{"formula": "Ba3WO6", "sg": "Fm-3m", "xc": "vdW-DF", "formation energy [eV/atom]": -2.91}
{"formula": "calcium silicon nitride", "sg": "I-42d, tetragonal", "observed": "CaSiN2 (Pbca): volume = 12.11 Å³/atom (150 K, diffraction)", "xc": "r²SCAN+rVV10", "volume per atom [Å3/atom]": 11.9}
{"formula": "molybdenum(VI) oxide", "sg": "I23, cubic", "xc": "r²SCAN+rVV10", "magnetic moment per atom [μB/atom]": 0.00}
{"formula": "niobium-doped MoS2 with a dopant concentration of 10^20.5 cm⁻³, annealed at 475 °C after growth at 1100 °C, an anion share of 0.8 and a hydrogen partial pressure of 10^−1.5 bar", "xc": "r²SCAN", "remark": "hydrogen from H2 or its compound with the anion, whichever gives it the lower chemical potential", "log₁₀ of the hole density in cm⁻³": 20.50, "acceptor level measured from the valence-band edge [eV]": 0.0980, "solid solubility as log10(atoms/cm³)": 20.88, "supersaturation (μ − μ_sat) [eV]": -0.280}
{"formula": "rock-salt ScAs", "sg": "Fm-3m", "case": "-2% biaxial strain in the (001) plane", "xc": "GGA-PBEsol", "theoretical density [g/cm3]": 5.203, "mean NN distance [Å]": 2.651, "minimum distance from As to its nearest neighbors [Å]": 2.651, "first-shell As bond distance (max.) [Å]": 2.722, "(001) out-of-plane strain [%]": 0.605}
{"formula": "BaFe2O4", "sg": "Cmc21", "observed": "Néel temperature = 880 K (orthorhombic)", "xc": "r²SCAN linear response, Monte Carlo", "Néel temperature from linear-response theory [K]": 911}
{"formula": "B1 tantalum monocarbide", "xc": "LDA+SOC", "density of states N(E) averaged over approximately EF ± 0.2 eV [states/eV per atom]": 0.319, "mean carrier speed at the Fermi energy [10⁵ m/s]": 9.342}
{"formula": "lithium zirconium nitride", "sg": "P-3m1, trigonal", "case": "+0.8% biaxial strain in the (0001) plane", "xc": "PBEsol on HSE06 bands + SOC", "electron mobility (directional average, 300 K) [cm²/(V s)]": 31.88, "300 K electron mobility averaged within the strain plane [cm²/(V s)]": 44.37, "directionally averaged hole mobility at 300 K [cm²/(V s)]": 74.36, "mean in-plane hole mobility at 300 K (plane of strain) [cm²/(V s)]": 98.83, "component of the hole mobility tensor normal to the strained plane at 300 K [cm²/(V s)]": 25.41}